Simulation summary

PBEsol+DMFT run on MoNa2Br6 (R-3, No. 148), -4.5% uniaxial strain along [11-20] finished: electronic heat capacity coefficient γ = 112.59 mJ/(mol K²)
PBEsol+DMFT run on CoFe7 (Fmmm, No. 69) finished: electronic heat capacity coefficient γ = 65.768 mJ/(mol K²)
r2SCAN run on CuPt3Rh4 (C2/m, No. 12) finished: energy above hull = 56 meV/atom, cohesive energy = 5.35 eV/atom, states at Fermi level = 1.22 per eV per atom, unenhanced Sommerfeld coefficient = 23.04 mJ/(mol K²), density = 15.63 g/cm³, formation energy with spin-orbit coupling = -0.023 eV/atom
PBEsol run on moncheite (platinum ditelluride) (PtTe2) finished: mean linear thermal expansion coefficient at 300 K = 10.03 10⁻⁶/K, mean Grüneisen parameter at 300 K = 1.037, heat capacity at constant pressure at 300 K = 74.04 J/(mol K), entropy at 298.15 K = 121.80 J/(mol K) [measured: linear thermal expansion coefficient = 5.8 10⁻⁶/K (Cd(OH)2 type, powder, along a, 293 to 1143 K, high-temperature X-ray diffraction), heat capacity = 75.4 J/(mol K) (moncheite, 298 K), standard entropy = 120.9 J/(mol K) (single crystal, 298 K)]
PBEsol+DMFT run on Mn5B2 (C2/c, No. 15), +2% uniaxial strain along [010] finished: electronic heat capacity coefficient γ = 37.401 mJ/(mol K²)
r2SCAN run on Mg2ScY (P4/mmm, No. 123) finished: energy above hull = 12 meV/atom, cohesive energy = 2.96 eV/atom, states at Fermi level = 0.99 per eV per atom, unenhanced Sommerfeld coefficient = 9.32 mJ/(mol K²), density = 2.97 g/cm³
r²SCAN+rVV10 run on Bi2Cu2InO4Te2 (I4/mmm) finished: energy above hull = 11 meV/atom, cohesive energy = 3.93 eV/atom, states at Fermi level = 0.16 per eV per atom, unenhanced Sommerfeld coefficient = 4.2 mJ/(mol K²), density = 8.37 g/cm³, formation energy with spin-orbit coupling = -0.912 eV/atom
r2SCAN run on PtIrFeV (Pmmm, No. 47) finished: energy above hull = 11 meV/atom, cohesive energy = 6.02 eV/atom, states at Fermi level = 0.49 per eV per atom, unenhanced Sommerfeld coefficient = 4.64 mJ/(mol K²), density = 14.91 g/cm³, formation energy with spin-orbit coupling = -0.478 eV/atom
PBEsol+DMFT run on HfRhPdAg (Pmmm) finished: electronic heat capacity coefficient γ = 1.220 mJ/(mol K²)
r2SCAN run on Ga6IrCoBa2 (R-3m, No. 166) finished: energy above hull = 25 meV/atom, cohesive energy = 3.78 eV/atom, states at Fermi level = 0.26 per eV per atom, unenhanced Sommerfeld coefficient = 6.2 mJ/(mol K²), density = 7.33 g/cm³, formation energy with spin-orbit coupling = -0.483 eV/atom
r²SCAN+rVV10 run on InYBa2S5 (Cmc2_1, No. 36) finished: vibrational entropy (50 K) = 38.7 J/(mol K), vibrational entropy (100 K) = 109.8 J/(mol K), vibrational entropy (200 K) = 227.7 J/(mol K), vibrational entropy (298 K) = 308.7 J/(mol K), vibrational entropy (600 K) = 459.9 J/(mol K), vibrational entropy (1000 K) = 573.3 J/(mol K)
LDA run on rocksalt lead sulfide (PbS) finished: mean linear thermal expansion coefficient at 300 K = 18.73 10⁻⁶/K, mean Grüneisen parameter at 300 K = 2.147, heat capacity at constant pressure at 300 K = 49.96 J/(mol K), entropy at 298.15 K = 87.64 J/(mol K) [measured: linear thermal expansion coefficient = 19 10⁻⁶/K (galena, 300 K), Grüneisen parameter = 2.5 (powder, 300 K, thermodynamic), heat capacity = 49.5 J/(mol K) (298.15 K, evaluated compilation), standard entropy = 91.3 J/(mol K) (cubic, 298 K)]
r2SCAN run on YBa3B24 (P4/mmm, No. 123) finished: energy above hull = 0.0 meV/atom, cohesive energy = 6.17 eV/atom, states at Fermi level = 0.05 per eV per atom, unenhanced Sommerfeld coefficient = 3.1 mJ/(mol K²), density = 4.20 g/cm³
PBEsol+DMFT run on CuBa2O3 (Immm, No. 71) finished: electronic heat capacity coefficient γ = 1.986 mJ/(mol K²)
a learned potential, harmonic, on a structure that the potential relaxed and DFT didn't run on HfZnSi2 (P4/nmm) finished: ratio of the lowest phonon gap's upper edge to its lower (1 if there is no gap) by a learned potential = 1.02, zero-point energy by a learned potential = 39.4 meV per atom, vibrational entropy at 298 K by a learned potential = 112.8 J/(mol K)
r²SCAN+rVV10 run on amorphous Si22.9Al9.7La6.2O44.7N16.5 (remark: a learned potential made the glass) finished: vibrational entropy at 300 K = 1.76 k_B per atom, zero-point energy = 95.3 meV/atom